At the r²SCAN+rVV10 level, antiperovskite Mg$_3$AsN (space group Pm-3m) shows a volume per atom of 14.8 Å^3/atom.

According to r²SCAN, tetragonal Au$_2$SiP$_2$ (space group I-42d) has a ρ$_{calc}$ of 8.95 g/cm³, a formation energy with respect to competing phases of 140 meV atom⁻¹, a cohesive energy (E$_{coh}$) of 3.72 eV/atom and a DOS at the Fermi level of 0.01 per eV per atom.

At the a learned potential, which relaxed it where DFT didn't level, monoclinic Co$_2$Be$_3$Si (cobalt beryllium silicide) (space group C2) shows a MLFF-relaxed volume of 9.06 Å^3/atom, an E$_{form}$ (relaxed and evaluated with an ML potential) of -0.367 eV/atom and an E$_{hull}$ (ML potential only, no DFT relaxation) of 11 meV atom⁻¹.

According to RPBE against the same mixture, orthorhombic LuPbO$_2$F (space group Pnma) (compare: mixture) has a RPBE energy relative to the mixture of competing phases of 39 meV atom⁻¹.

According to r²SCAN, tetragonal SmIr$_2$P$_2$ (samarium iridium phosphide) (space group P4/nmm) (remark: 4f moments left out) has a net magnetization of 0.00 Bohr magnetons per atom.

According to r²SCAN, orthorhombic LaMgSi (lanthanum magnesium silicide) (space group Pnma) has a volume per atom of 24.4 Å^3/atom.

According to rVV10, an ultrathin sheet of monoclinic ordered SnSSe$_{0.5}$Te$_{0.5}$ (space group Cm) (2 layers) has a cleavage energy of 0.39 J/m².

According to PET-MAD-S 1.6 (machine-learned potential), niobium indium carbide MAX phase has a volume per atom of 15.9 Å^3/atom.

At the r²SCAN+rVV10 level, tetragonal RbAgHgTe$_2$ (rubidium silver mercury telluride) (space group I-4m2) shows a volume per atom of 31.6 Å^3/atom.

According to r²SCAN, trigonal TiHf$_2$C$_2$N (space group P-3m1) has a ρλ perpendicular to the c-axis of 12.62 10⁻¹⁶ Ω m², a ρλ figure of merit for c-axis transport of 29.36 10⁻¹⁶ Ω m², a Hill-averaged Poisson ratio of 0.190, a v$_L$ (polycrystal) of 7.000 km/s, a polycrystalline transverse sound velocity of 4.332 km/s and a Debye temperature (elastic) of 630.5 K.

At the GGA-PBEsol level, rhombohedral WGeC$_2$ (space group R3m) shows a softest optical mode frequency at q = 0 (negative if unstable) of 89.75 cm^-1.

According to LDA, cubic RbAg$_3$Cl$_4$ (rubidium silver chloride) (space group Pm-3m) has a one-third of the trace of the high-frequency dielectric tensor of 4.827, a long-wavelength refractive index n$_∞$ averaged over polarisation directions of 2.197 and a Δn (n$_e$ − n$_o$) of 0.000.

At the GGA-PBEsol level, Cs2AgSbCl6 double perovskite (space group Fm-3m) (remark: without LO-TO splitting) shows a highest-frequency Γ mode without LO–TO splitting of 269 cm^-1. Experiment gives it a highest zone-centre phonon of 288 cm⁻¹ (powder, Raman).

At the GGA-PBE level, rhombohedral Pt$_2$AuCd intermetallic (space group R-3m) shows a formation energy from the elements of -0.09 eV/atom.

At the HSE level, tetragonal BeIn$_2$Te$_4$ (beryllium indium telluride) (space group I-4) shows a calculated E$_{gap}$ of 1.73 eV.

At the GGA-PBEsol level, rutile tin dioxide (space group P4$_2$/mnm) (+2.25% biaxial strain in the (001) plane) shows an elastic stiffness constant C$_{13}$ of 118.8 GPa, an elastic stiffness constant C$_{33}$ of 401.5 GPa, an elastic stiffness constant C$_{44}$ of 80.46 GPa, a total energy per atom referenced to zero strain of 10.13 meV atom⁻¹, an average in-plane stress (tensile positive) of 5.962 GPa and a Hill-averaged Poisson ratio of 0.275. In the lab, unstrained SnO2 (P42/mnm) shows a C13 of 155.5 GPa (single crystal), a C33 of 449 GPa (single crystal, ultrasonic pulse superposition), a C44 of 103.1 GPa (single crystal, 300 K) and a Poisson's ratio of 0.29 (single crystal, Voigt-Reuss-Hill average of ultrasonic elastic constants).

According to PBE+U, BeFeF4 (space group I-4) has an ε$_∞$ of 1.73, a min. optical phonon freq. (Γ point) of 50 cm^-1 and a frequency of the highest optical mode at the Γ point (LO–TO splitting included) of 850 cm^-1.

At the GGA-PBEsol level, half-Heusler titanium cobalt antimonide (+2.4% biaxial strain in the (001) plane) shows a softest optical mode frequency at q = 0 (negative if unstable) of 213.4 cm^-1, a one-third of the trace of the high-frequency dielectric tensor of 20.47, a κ$_l$,avg (300 K) of 19.50 W/(m·K), an in-plane (⊥ c) lattice thermal conductivity at 300 K of 18.55 W/(m·K), a c-axis component of the lattice thermal conductivity tensor at 300 K of 21.39 W/(m·K) and a directionally averaged lattice thermal conductivity at 300 K without isotope scattering of 20.02 W/(m·K). As measured, unstrained TiCoSb (F-43m) has a thermal conductivity of 12 W/(m K) (300 K) and a thermal conductivity of 24 W/(m K) (polycrystal, 300 K, measured total).

At the r²SCAN+rVV10 level, tetragonal Na$_2$O$_2$ (sodium peroxide) (space group P4$_2$/mnm) shows a ρ$_{calc}$ of 2.07 g/cm³, a formation energy with respect to competing phases of 91 meV atom⁻¹ and a cohesive energy (E$_{coh}$) of 3.13 eV/atom. In the lab, Na2O2 (P-62m) shows a density of 2.61 g/cm³.

According to G0W0@r²SCAN, before the exciton, KPH2 (space group P21/m) has a calculated G₀W₀ quasiparticle gap (excitonic effects neglected) of 4.41 eV.

At the r²SCAN level, a neutral Cu interstitial in Hg3Zn2SeTe4 (space group Cm) (30-atom cell) shows a calculated E$_{gap}$ (HOMO-LUMO) of 0.000 eV.

According to r²SCAN, tetragonal Na$_2$Pt$_2$B (sodium platinum boride) (space group P4/mbm) has a volume per atom of 16.0 Å^3/atom.

At the r²SCAN+rVV10 level, rhombohedral AlSbF$_6$ (space group R-3) shows a ρ$_{calc}$ of 4.23 g/cm³, a formation energy with respect to competing phases of 107 meV atom⁻¹ and a cohesive energy (E$_{coh}$) of 4.58 eV/atom.

According to r²SCAN+rVV10, trigonal InCrSn$_2$Se$_6$ (indium chromium tin selenide) (space group P-31m) has a ρ$_{calc}$ of 5.47 g/cm³, a formation energy with respect to competing phases of 72 meV atom⁻¹, a cohesive energy (E$_{coh}$) of 3.49 eV/atom and a DOS at the Fermi level of 0.20 per eV per atom.

At the r²SCAN+D4 level, rhombohedral Rh$_2$HgBi$_6$ intermetallic (space group R-3) shows a calculated E$_{gap}$ of 0.00 eV.

At the r²SCAN level, monoclinic Fe$_2$Rb$_6$Ge$_5$As$_7$ (space group Cm) shows a formation energy from the elements of -0.34 eV/atom.

At the r²SCAN level, tetragonal Hf$_4$N$_5$ (hafnium nitride) (space group I4/m) shows a volume per atom of 12.6 Å^3/atom.

At the GGA-PBEsol level, tetragonal GaBAs$_2$ (space group P-4m2) (+1% biaxial strain in the (001) plane) shows a cell length a of 3.692 Å, a c lattice constant of 5.346 Å, a ρ$_{calc}$ of 5.250 g/cm³, an average nearest-neighbor distance ⟨d$_{NN}$⟩ of 2.224 Å, a shortest bond length from B to its first coordination sphere of 2.164 Å and a maximum first-shell bond length around boron of 2.164 Å.

At the r²SCAN level, orthorhombic UMn$_2$P$_2$ (uranium manganese phosphide) (space group Pnma) shows a largest local moment of 3.21 Bohr magnetons, a net magnetization of 0.00 T and a magnitude of the spin polarization at the Fermi level of 0.0 %.

According to DD-r²SCANH, Li3AlF6 (space group R3) has an E$_g$^dir − E$_g$ (DD-r2SCANH) of 0.04 eV.

According to GGA-PBEsol, antifluorite Na2S (space group Fm-3m) (at 4 GPa) has a m$_e$* of 0.29 m_0.

At the r²SCAN+rVV10 level, KSc2InS4 (space group P2/m) shows a calculated E$_g$^dir of 1.02 eV.